Computed values

PET-OMat-S (machine-learned potential) run on beta-molybdenum diboride, +1% (0001) biaxial strain finished: volume = 9.3 Å³ per atom [experiment: unstrained MoB2 (P6/mmm): volume 8.36 Å³/atom (diffraction)]
PBE run on Mn2OsPdSb2 in #115 finished: net magnetic moment = 1.05 μB per atom
r2SCAN linear response, mean field run on AuVF6 in #10 finished: mean-field Néel temperature by linear response = 402 K
HSE06 run on Bi2IBr in C2/m finished: calculated least direct gap = 0.97 eV [experiment: BiBr0.5I0.5 (alloy, C2/m): band gap 0.1 eV (77 K, laser ARPES on cleaved)]
r2SCAN run on LiCdP in #164 finished: formation energy = -0.36 eV per atom
r2SCAN run on NaBaRhH6 in #216 finished: calculated band gap = 3.37 eV
PBE run on HoTl in #63 finished: density = 10.78 g/cm³, energy above competing phases = 22 meV/atom, states at Fermi level = 0.83 per eV per atom
r2SCAN run on Rh2Te3 in #162 finished: density = 8.45 g/cm³, cohesive energy = 3.95 eV/atom, states at Fermi level = 0.719 per eV per atom